First-principles data

C14H13N3O (space group P21) by r2SCAN+rVV10 → theoretical band gap 2.84 eV
Ag6PdF8 (space group #162) by hybrid DFT (HSE06) → theoretical band gap 2.10 eV
HfTi3N2 (space group C2/m) by DFT (r2SCAN) → interband ε2 (3 eV) 13, interband ε2 (5 eV) 7.7
MgPd6Au5 (space group #71) by DFT (r2SCAN) → states at the Fermi level 0.45 per eV per atom
CuHg2GaSe4 (space group #121) by r2SCAN+rVV10 → rms displacement along one axis at 298 K (Cu) 0.146 Å, rms displacement along one axis at 298 K (Hg) 0.174 Å, rms displacement along one axis at 298 K (Ga) 0.114 Å, rms displacement along one axis at 298 K (Se) 0.120 Å
InAlS3 (space group #36), at 600 K by r2SCAN+rVV10 → frequency below which heat is carried (50%) 38 cm-1, frequency below which heat is carried (90%) 142 cm-1
CrAsO4 (space group Cmmm) by r2SCAN+U → gap slope with pressure 18.1 meV/GPa, theoretical gap slope with log volume -4.29 eV, theoretical least direct gap slope with log volume -4.41 eV, log moment slope with log volume 0.17, hydrostatic bulk modulus 236 GPa
CuCoSe4 (space group #14) by DFT (r2SCAN) → resistivity times mean free path along worst axis 33.1 ×10⁻¹⁶ Ω m², spin polarisation of current 43 %
Li6Cr2O7 (space group #2) by r2SCAN+U → mean Bader charge (Li) 0.89 e, mean Bader charge (Cr) 2.05 e, mean Bader charge (O) -1.35 e
AgI-IV by hybrid DFT (HSE06) → theoretical band gap 2.38 eV [observed: AgI (P63mc): band gap 2.8 eV]
Sc2TiTe4 (space group #12) by r2SCAN+rVV10 → theoretical band gap 0.14 eV
In0.5625Al0.125Ga0.3125P/In0.875Ga0.125As0.0625P0.9375, pseudomorphic on InP(001) by HSE06 + spin-orbit coupling → electron barrier from the first layer into the second -0.281 eV, hole barrier from the first layer into the second 0.030 eV, theoretical first layer's gap 1.539 eV, theoretical second layer's gap 1.289 eV
Sn2Se3 (space group #62) by r2SCAN+rVV10 → energy above hull 32 meV/atom, cohesive energy 3.43 eV/atom, density 5.64 g/cm³, formation energy with spin-orbit coupling -0.419 eV/atom
C8H10O8P2U (space group #14), at 300 K by r2SCAN+rVV10 → frequency below which heat is carried (50%) 31 cm-1, frequency below which heat is carried (90%) 164 cm-1
V3W (space group #123) by DFT (r2SCAN) → magnetic moment 0.00 μB/atom
K2MnO4 (space group #62) by r2SCANh (remark: the magnetic order is undecided) → magnetic moment 0.14 μB/atom
Sr4BiNTe (space group #107), n-type carriers by HSE06 + spin-orbit coupling → highest power factor over relaxation time (300 K) 2.7 ×10¹⁰ W/(m K² s), highest power factor over relaxation time (600 K) 9.1 ×10¹⁰ W/(m K² s), highest power factor over relaxation time (900 K) 18 ×10¹⁰ W/(m K² s)
C21H28Cl6O3 (space group P1) by r2SCAN+rVV10 → electrons per atom (filled shells, Cl 3p) 5.1, band centre from the valence band top (filled shells, Cl 3p) -4.01 eV
chalcopyrite ZnGeAs2, vacancy on the As sublattice by r2SCAN with HSE06 band edges (remark: further charges may be stable) → unpaired electrons (charge 0) 1, unpaired electrons (charge -1) 0.00
LiVHP2O7 (space group #2) by r2SCAN+U → energy above hull 49 meV/atom, density 3.08 g/cm³
NbVSe4 (space group #10) by r2SCAN+rVV10 → shear modulus 20.7 GPa, Young's modulus 52.3 GPa, Poisson ratio 0.26, density 5.77 g/cm³, hydrostatic bulk modulus 32.8 GPa, universal anisotropy index 5.0
MgF2 (100)/Ag2GeO3 (011) heterojunction by r2SCAN+rVV10 with HSE06 band edges → valence offset (film less substrate) -3.76 eV, conduction offset (film less substrate) 4.63 eV
V2In (space group #139) by DFT (r2SCAN) → absorption of a small sphere in water (400 to 700 nm) 8.9 μm²/μm³, absorption of a small sphere in water (700 to 1350 nm) 2.5 μm²/μm³
Sc3ZnGa2 (space group #164) by DFT (r2SCAN) → bulk modulus 85 GPa
LiNiGe (space group P63/mmc), (0001) surface by RPBE → adsorption energy of H by RPBE 0.13 eV
LaScCu2Si2 (space group #164), (0001) slab, Si-terminated, with Cu beneath by DFT (r2SCAN) → work function 5.05 eV
V5Se4 (space group I4/m), at 8 GPa by DFT (r2SCAN) → lattice constant a 9.106 Å, lattice constant c 3.260 Å, density 7.010 g/cm³, mean distance to the nearest neighbour 2.434 Å, shortest distance from Se to its first shell of neighbours 2.412 Å, longest distance from Se to its first shell of neighbours 2.615 Å
PtNi2Ga (space group #119), at 10 GPa by DFT (r2SCAN) → density of states within about 0.2 eV of the Fermi level 1.177 states/eV per atom, mean Fermi velocity 2.336 10⁵ m/s
TaMo2N (space group #12) by DFT (PBEsol) → transverse speed of sound in a polycrystal 3.127 km/s, elastic Debye temperature 440.6 K
Ga4O5 (space group C2/c) by DFT (r2SCAN) → volume 11.9 Å³/atom
FrHF3 (space group P21/c) by DFT (r2SCAN) → theoretical band gap 2.66 eV
Nb3WMn8 (space group P3m1) by DFT (r2SCAN) → largest spin moment within a sphere 2.95 μB